Simulation summary

Ta₄AlC₃ MAX phase
functional: OFR2
cell parameter a: 3.082 Å
unit-cell parameter c: 24.600 Å
measured: a = 3.108, c = 24.057 Å (polycrystal, XRD)

SmNbO4 (C2/c)
functional: PBE+D3
cell parameter a: 7.211 Å
b: 11.217 Å
unit-cell parameter c: 5.157 Å
angle between the a and c axes: 131.71 °
measured: b = 11.18 Å (powder XRD, on the paper's own axes)

Mg₂Pb₄S₃Se₃ (P1)
functional: r²SCAN
cell parameter a: 4.106 Å
b: 7.077 Å
unit-cell parameter c: 11.09 Å

orthorhombic Ag₈GeS₆
functional: optB86b-vdW
remark: it relaxed far from the starting structure
cell parameter a: 15.117 Å
b: 7.439 Å
unit-cell parameter c: 10.557 Å
measured: a = 15.147, b = 7.469, c = 10.584 Å (powder X-ray diffraction, on the paper's own axes)

Ti8Sn (I4/mmm)
functional: r²SCAN
cell parameter a: 8.952 Å
unit-cell parameter c: 3.977 Å
density ρ: 5.228 g/cm3
mean nearest-neighbor separation: 2.850 Å

TaNbNi₂Si₂ (Pmn2₁), at 16 GPa
functional: r²SCAN
cell parameter a: 3.598 Å
b: 6.068 Å
unit-cell parameter c: 6.885 Å
density ρ: 9.885 g/cm3
mean nearest-neighbor separation: 2.349 Å
smallest first-neighbour distance of silicon: 2.234 Å

Ni₂AgCuIn₂ (P3m1), -1% biaxial strain in the (11-20) plane
functional: r²SCAN
cell parameter a: 4.334 Å
unit-cell parameter c: 5.449 Å
density ρ: 9.617 g/cm3
mean nearest-neighbor separation: 2.594 Å
smallest first-neighbour distance of copper: 2.543 Å
maximum distance from Cu to its first-shell neighbors: 3.213 Å

B27-titanium monoboride
functional: r²SCAN+D4
cell parameter a: 6.082 Å
b: 3.041 Å
unit-cell parameter c: 4.541 Å
measured: a = 6.14, b = 3.06, c = 4.57 Å (polycrystal, Debye-Scherrer X-ray powder diffraction, on the paper's own axes)